Reported measurements

By experiment, one obtains for HoB2 (AlB2 type, P6/mmm, Z = 1, high-pressure synthesis) a cell volume of 35.49 Å³.
By experiment, one obtains for IrSc (CsCl type, Pm-3m, 2 atoms per cell) a cell volume of 32.92 Å³.
By experiment, one obtains for SrSe (rock-salt (B1), Fm-3m, 8 atoms per cell) a cell volume of 242.3 Å³.
By experiment, one obtains for C (Fd-3m, 8 atoms per cell, diffraction) a cell volume of 45.37 Å³.